Simulation summary

Formula & Symmetry & experiment & Method & Formation energy from the elements [eV atom⁻¹] \\
\hline
γ-CuTi-type TiAg & - & formation enthalpy = -3.199 kJ/mol, or -0.01658 eV/atom (powder, direct synthesis calorimetry) & BEEF-vdW & -0.04 \\
Rb4Np3PuO12 & Fmmm & - & r²SCAN & -2.94 \\